{"compound": "La6CS5", "space_group": "C2/m", "method": "r²SCAN", "elastic constant C46 [GPa]": 23.9}
{"compound": "RuMgP", "space_group": "P6̄2m, #189", "method": "r²SCAN", "unscreened free-carrier plasma energy ħω_p [eV]": 3.05, "lowest bare plasma energy over all polarisations [eV]": 1.83, "energy of the lowest plasmon mode [eV]": 19.96, "total solar absorptance of an opaque surface [%]": 48, "visible light transmission (VLT) through a 10 nm film [%]": 28, "bandwidth of hyperbolic dispersion [eV]": 0.19}
{"compound": "KCu7CdO2(SeO3)2Cl9", "space_group": "P63/mmc", "method": "r2SCAN+U", "V_zz at the Se nucleus [×10²¹ V/m²]": -34.6, "electric field gradient asymmetry η at the selenium nucleus": 0.00}
{"compound": "Sc₂La₂CSb₂", "space_group": "I4/mmm, #139", "method": "r²SCAN", "remark": "metallic, and in good metals electrons carry most of the heat", "Pugh's ductility index (B/G)": 1.66, "longitudinal speed of sound [km/s]": 4.75, "shear sound velocity [km/s]": 2.75, "v_m [km/s]": 3.05, "Debye temperature θ_D [K]": 311, "lower limit of lattice thermal conductivity [W/mK]": 0.67}
{"compound": "Al₂GaTi", "space_group": "I4/mmm, #139", "method": "PBEsol", "Debye temperature from elastic wave velocities [K]": 576.3}
{"compound": "CdZnZrLu", "space_group": "I4/mmm, #139", "method": "HSE06", "formation energy per atom [eV atom⁻¹]": -0.22}
{"compound": "Al₄Pd₂Rh", "space_group": "Cmmm, #65", "method": "r²SCAN", "ρλ along the worst axis [×10⁻¹⁶ Ω m²]": 17.1}
{"compound": "Nb14MoAl", "space_group": "P4/mmm", "method": "r²SCAN", "electronic density of states at the Fermi level N(E_F) [per eV per atom]": 1.11}
{"compound": "AlYGe", "space_group": "Cmcm, #63", "method": "PBEsol", "formation energy per atom [eV atom⁻¹]": -0.56}
{"compound": "In6WO12", "space_group": "R-3", "method": "r²SCAN", "elastic shear modulus [GPa]": 69.6, "E-modulus [GPa]": 184, "Poisson coefficient": 0.32, "theoretical density [g/cm3]": 7.55, "inverse volume compressibility [GPa]": 174, "universal elastic anisotropy (A_U)": 0.36}
{"compound": "C2/c LiTa3O8(110) on Pca21 ZrO2(100), fit 2", "method": "r2SCAN+rVV10 with HSE06 band edges", "E_v(LiTa₃O₈) - E_v(ZrO₂) [eV]": -0.339, "E_c(LiTa₃O₈) - E_c(ZrO₂) [eV]": -0.935}
{"compound": "Cu₁₃Pd₂", "space_group": "P1̄, #2", "method": "GAM", "calculated energy gap [eV]": 0.00}
{"compound": "OsFe₂Sr₃O₉", "space_group": "P3̄m1, #164", "method": "r2SCAN+U", "plasma frequency [eV]": 1.33, "root-mean-square Fermi velocity [×10⁵ m/s]": 1.66, "interconnect figure of merit ρλ [×10⁻¹⁶ Ω m²]": 48.3, "ω_p,min [eV]": 0.06, "largest principal plasma frequency [eV]": 1.62, "ρλ along the most favorable axis [×10⁻¹⁶ Ω m²]": 32.2}
{"compound": "K5CuSb2", "space_group": "R-3m", "method": "HSE06 + SOC", "undoped conductivity σ along lattice vector a divided by scattering time τ at 900 K [×10¹⁸ per Ω m s]": 0.0015, "undoped electrical conductivity over relaxation time along the c axis at 900 K [×10¹⁸ per Ω m s]": 0.0015}
{"compound": "Zn₅S₂SeTe₂", "space_group": "R3m, #160", "system": "uniaxially strained by +1.5% along [11̄00]", "method": "HSE06", "volume [Å³/atom]": 24.3}
{"compound": "NiMnP", "space_group": "Pnma, #62", "method": "r²SCAN", "mean Mn Bader volume [Å³]": 10.1, "mean Ni Bader volume [Å³]": 10.6, "mean P Bader volume [Å³]": 15.0}
{"compound": "WFeSrBaO₆", "space_group": "Cm, #8", "method": "r2SCAN+U", "remark": "the crystal is unstable", "O₂ release energy [eV per molecule]": 6.14}
{"compound": "Zr2Ta3Ir", "space_group": "R-3m", "method": "rSCAN", "remark": "doubtful: it includes the strain energy of another functional's geometry", "formation energy per atom [eV atom⁻¹]": -0.44}
{"compound": "NbCoF₆", "space_group": "I4/mmm, #139", "method": "r2SCAN+U", "volume [Å³/atom]": 13.5}
{"compound": "ErNdRb₂Te₄", "space_group": "P2/m, #10", "method": "r2SCAN+rVV10", "electron density-of-states effective mass [m_e]": 1.0, "conduction-band effective DOS at 300 K [cm^-3]": 2.5e+19, "ΔE to next CB [eV]": 0.03, "hole eff. mass [m_e]": 0.53, "m_h* (DOS) [m_e]": 1.0, "effective DOS N_v (T = 300 K) [cm^-3]": 2.7e+19}
{"compound": "AsSeCl", "space_group": "C2/m", "system": "sheet, 3 layers", "method": "r²SCAN", "hole effective mass (harmonic mean over directions) [m_e]": 0.722}
{"compound": "β-BaZn2As2", "space_group": "I4/mmm", "experiment": "band gap 0.23 eV (tetragonal ThCr2Si2-type (beta), ceramic, four-probe dc conductivity)", "method": "HSE06", "calculated direct gap E_g^dir [eV]": 0.82, "calculated E_g (with SOC) [eV]": 0.27, "calculated minimum vertical band gap in the presence of SOC [eV]": 0.76}
{"compound": "YRuSi2", "space_group": "P21/m", "method": "r²SCAN", "C_abs/V of a small sphere in water (400–700 nm) [μm²/μm³]": 13, "C_abs/V of a small sphere in water (700–1350 nm) [μm²/μm³]": 7.5}
{"compound": "Ga4SiGe3Te4", "space_group": "Cm", "method": "r2SCAN+rVV10", "volume [Å³/atom]": 27.4}